Simulation summary

With r²SCAN+U, we obtain for LiCr₂F₆ (space group P1, No. 1) a density ρ of 3.52 g cm⁻³ and an energy above the lowest-energy combination of other phases of 30 meV per atom.

Measurements on MgS (Fm-3m) find a volume of 17.61 Å³/atom (diffraction). Calculations on B1 MgS with revTPSS yield a V/N of 17.7 Å^3/atom.

With r²SCAN+rVV10, we obtain for CsSnBr₃ (space group C2/m, No. 12) a ΔHf of -1.34 eV per atom.

With MACE-MPA-0 (machine-learned potential), we obtain for TaPt₂Al (space group P4/mmm, No. 123) a lowest zone-center optical phonon frequency (negative if imaginary) of 75.63 1/cm.

Calculations on Cu₂NiO₂F (space group P3̄m1, No. 164) with PBE+U yield a maximum local spin moment of 1.720 μB.

Calculations on a sheet of Hf2TiSe6 (space group C2/m) (1 layer) with PBE+D3(BJ) yield an energy of cleavage of 0.46 J m-2.

With r²SCAN, we obtain for Lu₂NbRu₂Os (space group P4/mmm, No. 123) a V/N of 17.4 Å^3/atom.

Calculations on antifluorite Li₂Te (space group Fm3̄m, No. 225) with r²SCAN yield a computed band gap of 2.94 eV.

With rev-vdW-DF2, we obtain for Rb₃I₂ (space group R32, No. 155) a V/N of 59.8 Å^3/atom.

Calculations on RbNbBr₆ (space group F4̄3m, No. 216) with HSE yield a computed band gap of 2.21 eV.

Calculations on RuSe₂ (space group Pnnm, No. 58) with PBE0 (remark: doubtful: the step to a band edge, which was taken from another method's bands, may not hold here) yield a computed smallest valence-to-conduction band gap at the same k-point of 2.559 eV.

With GW (G0W0 from PBE), we obtain for α-BeSO₄ a computed band gap of 10.27 eV.

Calculations on ZnBr₂O₄ (space group I4̄2d, No. 122) with r²SCAN yield a density ρ of 4.03 g cm⁻³, an energy above the lowest-energy combination of other phases of 306 meV per atom and a cohesion energy of 2.39 eV per atom.

Calculations on LiCd₂Ge (space group Fm3̄m, No. 225) with r²SCAN yield a magnetic moment of 0.00 μB per atom.

Calculations on ThNI (space group P4/nmm, No. 129) with HSE yield a V/N of 27.3 Å^3/atom.

Calculations on β-LiAl (+1% uniaxial strain along [110]) with LDA yield a DOS within ~0.2 eV of EF of 0.172 states/eV per atom, a Fermi-surface average of vF of 5.518 10⁵ m/s, a strain-induced change in total energy of 0.439 meV per atom and a uniaxial stress σ (positive in tension) of 0.932 GPa.

With GGA-PBEsol, we obtain for WTa₂Pt (space group P4/mmm, No. 123) a V/N of 16.4 Å^3/atom.

Calculations on LiOCN (space group R3m, No. 160) (compare: mixture) with LDA against the same mixture yield a LDA energy relative to the mixture of competing phases of 124 meV per atom.

Calculations on PdTlPb₂ (space group P4/mmm, No. 123) with r²SCAN yield a density ρ of 11.67 g cm⁻³, an energy above the lowest-energy combination of other phases of 21 meV per atom, a cohesion energy of 3.10 eV per atom and a density of states at the Fermi level of 0.56 per eV per atom.

With GGA-PBEsol, we obtain for TiMoC (space group I4₁md, No. 109) a bulk elastic modulus of 210 GPa.

Calculations on normal spinel MgAl₂O₄ (gap: G0W0) with the Bethe-Salpeter equation (on r²SCAN's bands) yield a S1 exciton binding energy (BSE) of 0.596 eV, a splitting between the lowest singlet and the lowest bright exciton of 0.000 meV, an energy of the first non-dark singlet exciton relative to the lowest singlet of 0.000 meV, a first bright exciton's total oscillator strength of 7.10 per nm³ and an oscillator strength of the first bright exciton along its strongest polarization direction of 7.1 per nm³.

With GGA-PBE, we obtain for the (001) surface plane of YTaO₄ (space group P2₁, No. 4) (10.8 Å film) a CBM depth below vacuum of 1.12 eV.

With HSE, we obtain for Mn₂GeTe₃ (space group P6₃/mmc, No. 194) a computed direct band gap of 1.49 eV.

Calculations on B2 CoGa (space group Pm3̄m, No. 221) (double counting: fixed, kelvin: 600) with PBEsol+DMFT at 600 K with a fixed double counting, paramagnetic yield a DMFT gap in the paramagnetic phase of 0.0 eV, a DMFT quasiparticle mass enhancement m*/mb of 1.5, a Sommerfeld constant per formula unit calculated within DMFT of 4.0 mJ/(mol K²), a largest long-time local moment (z component, paramagnetic DMFT) of 0.2 μB and a largest equal-time local moment ⟨m_z²⟩^(1/2) from dynamical mean-field theory (DMFT) of 1.38 μB.